Calculated properties

Task: estimate the r²SCAN result for LiMg2Ag (Fm-3m).
Answer: calculated band gap 0.00 eV

Task: estimate the r2SCAN+rVV10 result for Rb6SnCl8 (R-3).
Answer: VBM-referenced center of mass of the occupied Cl 3p partial DOS -1.91 eV

Q: What does r2SCANh give for scheelite-type lead tungstate?
A: The calculated band gap is 4.39 eV.
As measured, it has an optical gap of 3.8 eV (Urbach fit of room-temperature absorption edge).

Q: What does r2SCAN+rVV10 give for the TiAl3(001)/BaO(100) interface?
A: The shortest distance across the interface is 1.91 angstrom and the interfacial dipole energy is 3.37 eV.

Q: What does r2SCAN+rVV10 give for Ti3IrS8 (R-3m)?
A: The real part of the dielectric constant at a wavelength of 633 nm is 8.6 and the ε_2 at 633 nm is 6.6.

Q: What does r2SCAN+rVV10 give for Rb3Mg2I2Br5 (I4/mmm)?
A: The average QTAIM atomic volume of Rb is 28.8 Å^3, the average QTAIM atomic volume of Mg is 6.0 Å^3, the average QTAIM atomic volume of I is 58.0 Å^3 and the average QTAIM atomic volume of Br is 37.0 Å^3.

Task: estimate the r2SCAN+SOC result for a MgLaCu2(10-10) slab (P6_3/mmc) (film thickness 7.9 Å) (remark: doubtful: it includes the strain energy of another functional's geometry).
Answer: surface energy γ 1.22 J m⁻²

Task: estimate the rev-vdW-DF2 result for Ti2MoC (C2/m) (remark: without LO-TO splitting).
Answer: maximum zone-center phonon frequency (no LO-TO splitting) 646 cm⁻¹

Task: estimate the r2SCAN+rVV10 with HSE06 band edges result for the 2D heterostructure ZrNI/MoSe2 (remark: this method failed a lab check: barrier for holes).
Answer: ΔE_v (MoSe2 relative to ZrNI) -0.225 eV

Q: What does r2SCAN+U give for Sr6FeIr2O12 (C2/m)?
A: The second-order elastic constant C44 is 65.3 GPa, the second-order elastic constant C55 is 64.8 GPa, the second-order elastic constant C66 is 94.5 GPa, the second-order elastic constant C15 is -0.4 GPa, the second-order elastic constant C25 is -0.5 GPa and the second-order elastic constant C35 is 0.7 GPa.

Q: What does r²SCAN give for CaAgCuF6 (P-31c)?
A: The second-order elastic constant C11 is 110 GPa, the second-order elastic constant C12 is 70.2 GPa, the second-order elastic constant C13 is 46.2 GPa, the second-order elastic constant C33 is 48.0 GPa, the second-order elastic constant C44 is 19.0 GPa and the second-order elastic constant C15 is 1.8 GPa.

Task: estimate the r²SCAN result for Na3SnSi3O9F (C2/m) (at 300 K).
Answer: upper cut-off frequency enclosing 50% of the integrated spectral thermal conductivity κ(ω) 55 cm⁻¹ and upper cut-off frequency enclosing 90% of the integrated spectral thermal conductivity κ(ω) 212 cm⁻¹

Q: What does RPBE give for Li2EuGeS4 (I-42m)?
A: The volume per atom is 21.9 Å^3/atom.

Q: What does r²SCAN give for a fcc calcium(110) slab (Fm-3m) (terminated by a half layer of Ca, with Ca beneath)?
A: The electron work function is 2.91 eV.
As measured, Ca (Fm-3m) has a work function of 2.87 eV (photoelectric).

Q: What does r²SCAN give for a Mg2In3Sn3(112) slab (Pmmm) (Mg2In3Sn3-terminated, with Mg2In3Sn3 beneath)?
A: The electron work function is 3.96 eV.

Q: What does r²SCAN give for MgRuO4 (P2/c) (at 300 K)?
A: The a-axis lattice thermal conductivity is 6.5 W/m-K, the LTC along the b-axis is 5.6 W/m-K and the lattice thermal conductivity along the c axis is 13 W/m-K.